According to PET-OMat-S (machine-learned potential), InCu<sub>2</sub> (space group C2/c, #15) has a volume of 15.2 Å³/atom. At the r²SCAN level, Li<sub>3</sub>ScB<sub>2</sub>O<sub>6</sub> (space group P2<sub>1</sub>/c, #14) shows a volume of 9.6 Å³/atom. Experiment gives it a volume of 9.69 Å³/atom (293 K, diffraction). At the HISS level, NbTi<sub>5</sub>N<sub>6</sub> (space group P-3m1, #164) shows a volume of 9.4 Å³/atom. According to MACE-MPA-0 (machine-learned potential), Au<sub>2</sub>Ni<sub>2</sub>Y<sub>2</sub>La (space group P-1, #2) has a volume of 22.4 Å³/atom. At the r2SCAN+rVV10 level, Pb6Se5 (space group C2/m) shows a volume of 29.9 Å³/atom. At the r2SCAN+rVV10 level, KTl3In2Br6 (space group C2/m) shows a volume of 35.5 Å³/atom. At the r²SCAN level, Rb2CdPb (space group Cmcm) shows a volume of 43.1 Å³/atom. At the r²SCAN level, BaSiF6 (space group R-3m) shows a volume of 13.1 Å³/atom. Measurements on BaSiF6 (R-3m) find a volume of 13.08 Å³/atom (diffraction).